First-principles data

r2SCAN+rVV10 run on NaLaP2Se6 (space group P-1) finished: volume per atom = 26.3 A^3/atom
DFT-LDA run on AlCuMg₂Te₄ (space group I4̄2m, #121) finished: volume per atom = 29.0 A^3/atom
r2SCAN meta-GGA run on Ta3Ni2Pt3 (space group Immm) finished: volume per atom = 14.8 A^3/atom
r2SCAN+rVV10 run on Cl₆Ge₂Sn (space group C2/c, #15) finished: volume per atom = 27.4 A^3/atom
DFT (PBEsol) run on ordered MoAs₀.₂₅P₁.₇₅ (space group P3m1, #156) finished: volume per atom = 16.3 A^3/atom
DFT (PBEsol) run on RhV₈ (space group I4/mmm, #139) finished: volume per atom = 12.9 A^3/atom
r2SCAN+rVV10 run on strontium nitride iodide (Sr₂NI) (space group P6₃/mmc, #194) finished: volume per atom = 26.6 A^3/atom; vs experiment: Sr2NI (R-3m): volume 26.69 Å³/atom (150 K, diffraction)
HSE12s run on chalcopyrite CuInS2 (space group I-42d) finished: volume per atom = 21.6 A^3/atom; vs experiment: volume 21.22 Å³/atom (diffraction)